DFT results

crystal	symmetry	system	lab value	method	remark	result
BiZrO4	P-1	evaluated at temperature T = 300 K	-	r2SCAN meta-GGA	-	κL along a 2.5 W/m·K; b-axis lattice thermal conductivity 2.3 W/m·K; κ_lat (c axis) 2.2 W/m·K
Cs2PdBi2(130) surface	Cmcm	Cs termination above a half layer of Bi and Cs, from the bulk band edges	-	r²SCAN+rVV10	-	surface ionization potential 2.7 eV
Cs4Pd(PO4)2	P-1	-	-	r²SCAN shifted to the HSE06 gap	-	absorption threshold for vertical transitions at α = 1 μm⁻¹ 4.99 eV; computed offset of the absorption onset above the band gap 1.03 eV; absorption threshold for vertical transitions at α = 10 μm⁻¹ 5.54 eV; direct absorption coefficient at 589 nm 0.00 per μm; ideal solar cell efficiency for a 0.5 μm thick absorber with direct absorption only 0.0 %
RuOBrCl	Imm2	-	-	r²SCAN+rVV10	-	principal component of the electric field gradient at the ruthenium site -8.83 ×10²¹ V/m²; EFG asymmetry (Ru) 0.20; abs(CQ) for Ru 98.2 MHz; highest ν_NQR(Ru) 29.2 MHz; principal component of the electric field gradient at the oxygen site 2.99 ×10²¹ V/m²; EFG asymmetry (O) 0.05
Hf2Cu5Zn5	Pmmm	-	-	r2SCAN meta-GGA	-	Fermi-level density of states g(EF) in the presence of SOC 0.30 per eV per atom; SOC-corrected cohesive energy 3.41 eV per atom
Cd3ZnS4	P-43m	-	-	r2SCAN meta-GGA	signs depend on the cell's orientation	r41 Pockels coefficient -2.96 pm/V
CuThSe	P4/nmm	-	-	r2SCAN meta-GGA	-	formation enthalpy -0.9 eV per atom
SrAlGeN3	P21	-	-	HSE06 hybrid DFT	-	computed direct gap Eg^dir 4.20 eV; computed band gap in the presence of spin-orbit coupling 4.19 eV
Cs2PdBr4	I4/mmm	using the Rb2PdBr4 cell parameters	-	DFT (PBEsol)	-	computed lowest direct bandgap 1.409 eV
BaO (100) [Fm-3m]/Ba2NF (10-14) [R-3m] heterointerface	-	-	-	r²SCAN+rVV10 with HSE06 band edges	-	valence band discontinuity ΔEv (positive if higher in BaO) -1.58 eV; conduction band discontinuity ΔEc (positive if higher in BaO) -0.190 eV
RbPd5Sb3	Cmcm	-	-	r2SCAN meta-GGA	-	net magnetic moment μ 0.0 μ_B/atom
YbCdSn	P-62m	-	-	r2SCAN meta-GGA	-	one-dimensional rms displacement of Yb atoms at 0 K 0.039 Å; one-dimensional rms displacement of Cd atoms at 0 K 0.045 Å; one-dimensional rms displacement of Sn atoms at 0 K 0.039 Å
FrCaAlF6	Imma	-	-	r2SCAN meta-GGA	-	r2SCAN band gap before spin-orbit correction 7.50 eV
K2CaCuCl5	Cmc21	-	-	r²SCAN+rVV10	-	principal component of the electric field gradient at the calcium site 0.79 ×10²¹ V/m²; EFG asymmetry (Ca) 0.09; abs(CQ) for Ca 0.778 MHz; highest ν_NQR(Ca) 0.167 MHz; principal component of the electric field gradient at the copper site 8.85 ×10²¹ V/m²; EFG asymmetry (Cu) 0.24
La5YAs6	C2/m	-	-	r²SCAN+rVV10	metallic, and in good metals electrons carry most of the heat	bulk/shear modulus ratio 1.59; longitudinal wave speed cL 4.75 km/s; speed of sound (transverse waves) 2.78 km/s; mean sound speed 3.08 km/s; Debye temperature 300 K; minimum lattice thermal conductivity 0.61 W/m·K
alpha-ThSi2-type LaSi2	I41/amd	-	a = 4.31, c = 13.8 Å (β, α-ThSi2 type)	r2SCAN meta-GGA	-	unit-cell edge length a 4.389 Å; unit cell dimension c 13.621 Å
La3ScMg2	P4/mmm	-	-	r2SCAN meta-GGA	-	average QTAIM atomic volume of La 32.8 Å³; average QTAIM atomic volume of Sc 32.5 Å³; average QTAIM atomic volume of Mg 29.1 Å³
Cu2NiPt	P4/mmm	using the Cu2NiCo cell parameters	-	MACE-MPA-0 (machine-learned potential)	-	min. optical phonon freq. at Γ (imag. as negative) 162.0 1/cm
WPd3Pt4	I4/mmm	-	-	r2SCAN meta-GGA	-	Drude plasma frequency 3.94 eV; Fermi-surface rms average of vF 3.84 ×10⁵ m/s; ρλ 13.7 ×10⁻¹⁶ Ω m²; min. plasma freq. 3.63 eV; maximum plasma frequency 4.09 eV; ρλ product along the best axis 13.0 ×10⁻¹⁶ Ω m²
SrGaSn	P63/mmc	-	-	r2SCAN meta-GGA	-	maximum phonon frequency 199 1/cm; mean phonon frequency 116 1/cm; Debye temperature from the mean phonon frequency 223 K; maximum phonon gap width Δω_max 17 1/cm; ZPVE 21.7 meV per atom; gravimetric heat capacity at constant volume (298 K) 0.263 J/g·K
Ba2Nd2Co4O11	P2/m	-	-	HSE06 hybrid DFT	4f moments left out	largest magnitude of the magnetisation integrated over one Co-centred atomic sphere 2.76 Bohr magnetons; largest magnitude of the magnetisation integrated over one O-centred atomic sphere 0.15 Bohr magnetons
C2H2N4O12	P21/c	-	-	r2SCAN meta-GGA	doubtful	orientationally averaged effective hole mass (harmonic average) 4.001 m₀
BaSnTeO6	P312	-	-	r2SCAN meta-GGA	-	atomic volume 16 Å³ per atom
Na3Mn2TiSe6	C2/m	-	-	r2SCAN meta-GGA	-	abs(CQ) for Ti 5.57 MHz; highest ν_NQR(Ti) 1.19 MHz
Sr16Ni15OsO48	Cm	-	-	r²SCAN+U	-	atomic volume 12 Å³ per atom
La8CoAl2	C2/m	-	-	r2SCAN meta-GGA	-	avg. Bader charge (La) 0.63 e; avg. Bader charge (Co) -1.73 e; avg. Bader charge (Al) -1.66 e
Sr2GaGeP	P21/m	electron transport	-	HSE06+SOC	-	maximum power factor per unit relaxation time (PF/τ) at 300 K 16 ×10¹⁰ W/(m K² s); maximum power factor per unit relaxation time (PF/τ) at 600 K 33 ×10¹⁰ W/(m K² s); maximum power factor per unit relaxation time (PF/τ) at 900 K 46 ×10¹⁰ W/(m K² s)
Zn3TeS2	Cc	tellurium-site vacancy (V_Te)	-	r²SCAN with HSE06 band edges	-	zero-phonon line for hole capture in charge state +1 1.66 eV; Franck-Condon shift dFC for capture of a hole by a center of charge +1 1.27 eV; average phonon energy ⟨ħω⟩ for hole trapping at a defect of charge +1 17 meV; S (Huang–Rhys, lower bound) for h⁺ capture at q = +1 76.1; classical activation barrier to radiationless hole capture at a centre of charge +1 0.03 eV
Fe2P2O7	P-1	-	-	r²SCAN+U	-	d(log moment)/d(log volume) 0.04; bulk modulus 93.8 GPa
Bi2ZnO6	P-31m	evaluated at temperature T = 300 K	-	r2SCAN meta-GGA	-	κL along a in a single 100 nm grain 2.5 W/m·K; b-axis κph within one 100 nm crystallite 2.5 W/m·K; κL along c in a single 100 nm grain 3.1 W/m·K
C10H8N6	P21/c	+1.12% shear deformation between [100] and [010]	-	r²SCAN+D3(BJ)	doubtful	orientationally averaged effective hole mass (harmonic average) 3.245 m₀
LiPd2Sn	Fm-3m	-	volume = 15.36 Å³/atom (diffraction)	r2SCAN meta-GGA	-	atomic volume 16 Å³ per atom